Calculated properties

tetragonal OsO2 in P4_2/mnm, #136, (001) biaxial strain, ε = +2%
functional: PBEsol
minimum optical phonon frequency ω_min at the Γ point (imaginary modes negative): 154.4 cm⁻¹

tetragonal Rh2PtGa in I4/mcm, #140
functional: r2SCAN
remark: the crystal is unstable
reaction energy for loss of gallium as a solid: 1.37 eV atom⁻¹

orthorhombic NaAlSeCl2 in Ima2, #46
functional: G0W0 with the Bethe-Salpeter equation (from r²SCAN)
theoretical Eg^opt (G0W0+BSE): 4.95 eV
G0W0-BSE energy of the first direct exciton: 4.98 eV
theoretical exciton binding energy included in the optical gap: 0.94 eV

trigonal GaZrSe3 in P3m1, #156
functional: HSE06
theoretical direct band gap: 1.53 eV

wurtzite BeTe in P6_3mc, #186
functional: PBE+D3(BJ)
me*: 0.25 m0

hexagonal RbMgHF2 in P6_3/mmc, #194
functional: r²SCAN+rVV10
density: 3.59 g/cm³
decomposition energy ΔEd (compound minus competing phases): 7 meV atom⁻¹
cohesive energy Ec: 3.86 eV atom⁻¹

tetragonal CsMnAs in P4/nmm, #129
functional: r2SCAN
theoretical direct band gap: 1.19 eV

epsilon-HfH2 in I4/mmm, -1.6% biaxial strain in the (001) plane
functional: PBEsol
resistivity ρ at 300 K: 16 micro-ohm cm

rhombohedral NaYSe2 in R-3m, #166
functional: PET-OMAD-S (machine-learned potential)
V/N: 25 Å3/atom

tetragonal Cd2ZnS3 in I-4m2, #119
functional: PBE0@PBE
theoretical energy band gap: 3.0 eV

hexagonal-diamond Ge in P63/mmc
functional: Tersoff (force field)
V/N: 23 Å3/atom
measured: Ge (Fd-3m): volume = 22.64 Å³/atom (298 K, diffraction)

cubic InAl3As4 in P-43m, #215
functional: PBEsol
minimum optical phonon frequency ω_min at the Γ point (imaginary modes negative): 66.28 cm⁻¹
lattice thermal conductivity at 300 K, averaged over x, y and z: 23.99 W/(m K)
mean phonon thermal conductivity κph at 300 K, excluding phonon-isotope scattering: 24.04 W/(m K)